Simulation summary

We ran r2SCAN meta-GGA on Ag1 Bi1 O4 Zn1 in Imma, #74 and found that its energy above the hull (EAH) is 80 meV atom⁻¹, its cohesive energy (E_coh) is 3.47 eV atom⁻¹, its total DOS at the Fermi energy is 0.08 per eV per atom, its bare linear specific-heat coefficient γ_b is 1.40 mJ/(mol K²), its calculated density is 7.69 g/cc and its E_form (SOC) is -0.838 eV atom⁻¹.
When Ca2 Cu1 Ge4 Ru3 in P-4m2, #115 is calculated with r2SCAN meta-GGA, the energy above the hull (EAH) is 40 meV atom⁻¹, the cohesive energy (E_coh) is 4.73 eV atom⁻¹, the total DOS at the Fermi energy is 0.56 per eV per atom, the bare linear specific-heat coefficient γ_b is 13.1 mJ/(mol K²) and the calculated density is 6.85 g/cc.
We ran r²SCAN+rVV10 on glassy 56.2In2O3-43.8SnO2 (mol%) (remark: a learned potential made the glass) and found that its vibrational entropy (300 K) is 2.59 k_B per atom and its zero point energy E_ZP is 62.7 meV atom⁻¹.
We ran r²SCAN+rVV10 on glassy 23.9La2O3-21Ta2O5-29TiO2-26.1GeO2 (mol%) (remark: a learned potential made the glass) and found that its vibrational entropy (300 K) is 2.54 k_B per atom and its zero point energy E_ZP is 68.0 meV atom⁻¹.
When half-Heusler YAuSn in F-43m, #216 is calculated with r2SCAN meta-GGA, the phonon entropy S_ph(50 K) is 16.8 J/(mol K), the phonon entropy S_ph(100 K) is 48.6 J/(mol K), the phonon entropy S_ph(200 K) is 93.3 J/(mol K), the phonon entropy S_ph(298 K) is 121.8 J/(mol K), the phonon entropy S_ph(600 K) is 173.1 J/(mol K) and the phonon entropy S_ph(1000 K) is 211.2 J/(mol K).
We ran DFT (PBEsol) on N3 Ta1 V2 in R32, #155 and found that its lowest zone-center optical phonon frequency (negative if imaginary) is 296.4 cm^-1, its directionally averaged linear coefficient of thermal expansion (CTE) at 300 K is 4.508 ppm/K, its linear thermal expansion coefficient perpendicular to the c axis at 300 K is 4.857 ppm/K, its linear thermal expansion coefficient parallel to the c axis at 300 K is 3.810 ppm/K, its Grüneisen constant γ at 300 K is 1.528 and its isobaric heat capacity at 300 K is 104.70 J/(mol K).
We ran r²SCAN+rVV10 on Y6Si2TeSe3 in C2/m and found that its energy above the hull (EAH) is 35 meV atom⁻¹, its cohesive energy (E_coh) is 5.52 eV atom⁻¹, its total DOS at the Fermi energy is 0.29 per eV per atom, its bare linear specific-heat coefficient γ_b is 8.2 mJ/(mol K²), its calculated density is 5.24 g/cc and its E_form (SOC) is -1.659 eV atom⁻¹.
We ran PBEsol+DMFT on Mo1 N4 V2 Zr1 in P-6m2, #187 and found that its Sommerfeld parameter γ is 14.376 mJ/(mol K²).
We ran PBEsol+DMFT on 2H-NbS2 in P63/mmc and found that its Sommerfeld parameter γ is 7.791 mJ/(mol K²). Experimentally, it has a Sommerfeld coefficient of 18.39 mJ/(mol K²) (below 10 K, from the heat capacity, on a polycrystal).
When As1 Ba1 Ge2 P1 Ru4 Sr1 in Amm2, #38 is calculated with PBEsol+DMFT, the Sommerfeld parameter γ is 10.41 mJ/(mol K²).
When Ni1 Sb9 Zr5 in P4/n, #85 is calculated with r2SCAN meta-GGA, the energy above the hull (EAH) is 28 meV atom⁻¹, the cohesive energy (E_coh) is 4.37 eV atom⁻¹, the total DOS at the Fermi energy is 0.39 per eV per atom, the bare linear specific-heat coefficient γ_b is 13.8 mJ/(mol K²), the calculated density is 7.72 g/cc and the E_form (SOC) is -0.638 eV atom⁻¹.
We ran PBEsol+DMFT on Hf2 Se3 Te3 Ti1 in P3m1, #156 (+1.5% [11-20] uniaxial strain) and found that its Sommerfeld parameter γ is 5.238 mJ/(mol K²).
When Nb2Si2CGe3 in Cmm2 is calculated with PBEsol+DMFT, the Sommerfeld parameter γ is 12.496 mJ/(mol K²).
When Hf2 N2 Ti1 in R-3m, #166 is calculated with PBEsol+DMFT, the Sommerfeld parameter γ is 4.020 mJ/(mol K²).
When Ge1 La1 Pt1 in Imm2, #44 is calculated with r2SCAN meta-GGA, the energy above the hull (EAH) is 24 meV atom⁻¹, the cohesive energy (E_coh) is 5.68 eV atom⁻¹, the total DOS at the Fermi energy is 0.37 per eV per atom, the bare linear specific-heat coefficient γ_b is 2.61 mJ/(mol K²), the calculated density is 10.34 g/cc and the E_form (SOC) is -1.167 eV atom⁻¹. In experiments on Ge1 La1 Pt1 (I41md), the Sommerfeld coefficient is 7.11 mJ/(mol K²) (from 3.2 to 7.7 K, by heat capacity, on a polycrystal).
We ran r2SCAN meta-GGA on Ba2 Cu1 O6 Te1 in P-1, #2 and found that its heat capacity at constant volume (50 K) is 49 J/(mol K), its heat capacity at constant volume (100 K) is 104 J/(mol K), its heat capacity at constant volume (200 K) is 170 J/(mol K), its heat capacity at constant volume (298 K) is 203 J/(mol K), its heat capacity at constant volume (600 K) is 235 J/(mol K) and its heat capacity at constant volume (1000 K) is 244 J/(mol K).